PBEsol+DMFT at 600 K with a fixed double counting gives the Mn-Fe-Al compound MnFe3Al4 (P4/mmm, No. 123) a percentage of magnetic-ion-derived states at the poorer edge of the DMFT gap Eg, reported as 0 if Eg is zero or set by a wide band of 0.00 %.
rigid-ion Morse (force field) gives rutile SnO2 (P42/mnm) (+1.2% biaxial strain in the (110) plane) an E_strain of 5.352 meV atom⁻¹ and an average in-plane stress (tensile positive) of 5.814 GPa.
r2SCAN with HSE06 band edges gives an oxygen interstitial (O_{i}) in titanium tin oxide (TiSnO4) (I4_1md, No. 109) (remark: further charges may be stable) a trap level Et − Ev (0/2-) of 2.30 eV and a trap depth Ec − Et (0/2-) of 1.13 eV.
r2SCAN with HSE06 band edges predicts that a Tl/AlGaAs2 (110) Schottky junction (remark: this method failed a lab check: a barrier's change between two contacts on one III–V crystal; this method failed a lab check: a barrier's change between two nitrides or other such compounds on Si or Ge) has a barrier height ΦBn of 0.98 eV and a barrier height ΦBp of 0.76 eV.
r2SCAN+rVV10 predicts that rubidium magnesium tin chloride (Rb4Mg3SnCl12) (Im-3m, No. 229) has a Rb 4p orbital occupancy per atom of 6.0, a normalized first moment of the occupied Rb 4p projected density of states about the VBM of -9.91 eV, a Sn 5s orbital occupancy per atom of 1.9, a normalized first moment of the occupied Sn 5s projected density of states about the VBM of -4.19 eV, a Sn 5p orbital occupancy per atom of 1.4 and a Cl 3p orbital occupancy per atom of 5.7.
r2SCAN meta-GGA predicts that the Ta-Nb compound TaNb9 (P4/mmm, No. 123) (ε_biax = +1% in the (001) plane) has a unit-cell edge length a of 3.333 Å, a c lattice constant of 16.30 Å, a theoretical density of 9.326 g cm⁻³, a mean nearest-neighbour (NN) spacing of 2.863 Å, a shortest bond length from Nb to its first coordination sphere of 2.858 Å and a maximum first-shell Nb–neighbour separation r_max of 2.872 Å.
GGA-PBEsol gives the Pd-Cu-Ga compound Pd3CuGa2 (P4/mmm, No. 123) (remark: doubtful: the cell is unstable against strain in DFT) an elastic stiffness coefficient c11 of 173.4 GPa, an elastic stiffness coefficient c12 of 191.3 GPa, an elastic stiffness coefficient c13 of 140.3 GPa, an elastic stiffness coefficient c33 of 255.0 GPa and an elastic stiffness coefficient c44 of 53.28 GPa.
HSE06 hybrid DFT gives Mg4P6N12Te (I-43m) a calculated energy band gap of 6.09 eV.
r2SCAN+rVV10 gives niobium fluoride (NbF5) (Pmc2_1, No. 26) an average on-site force constant of Nb of 746 N/m and an average on-site force constant of F of 172 N/m.
r2SCAN meta-GGA gives the (100) facet of cobalt zinc boride (Co7ZnB4) (Amm2, No. 38) an E_surf of 2.38 J/m2.
Measurements on CrBiO3 (C2/c) find a volume of 11.77 Å³/atom (80 K, diffraction). r2SCAN+rVV10 gives chromium bismuth oxide (CrBiO3) (Pm-3m, No. 221) (remark: not the ground state) a volume per atom of 11.4 Å3/atom.
r2SCAN meta-GGA gives magnesium zinc selenide (MgZn4Se5) (P3m1, No. 156) (remark: signs depend on the cell's orientation) an e15 component of the piezoelectric stress tensor of 0.09 C/m², an e22 component of the piezoelectric stress tensor of 0.05 C/m², an e31 component of the piezoelectric stress tensor of 0.09 C/m² and an e33 component of the piezoelectric stress tensor of -0.08 C/m².
r2SCAN+U+rVV10 gives zinc manganese tin oxide (Zn2MnSnO6) (C2, No. 5) a volume per atom of 11.2 Å3/atom.
r2SCAN meta-GGA gives Ti6AuGa5 (Immm) a volume per atom of 15.7 Å3/atom.
r2SCAN meta-GGA gives Y2Ni4Ge3P (P4mm, No. 99) a modulus of elasticity in shear of 64.6 GPa, a Young's modulus E of 167 GPa, a Poisson's coefficient ν of 0.29, a theoretical density of 7.14 g cm⁻³, a bulk modulus B of 135 GPa and an AU of 0.24.
r2SCAN+U gives magnesium zinc chromium oxide (Mg30ZnCrO32) (P4/mmm, No. 123) a modulus of elasticity in shear of 122 GPa and a Young's modulus E of 295 GPa.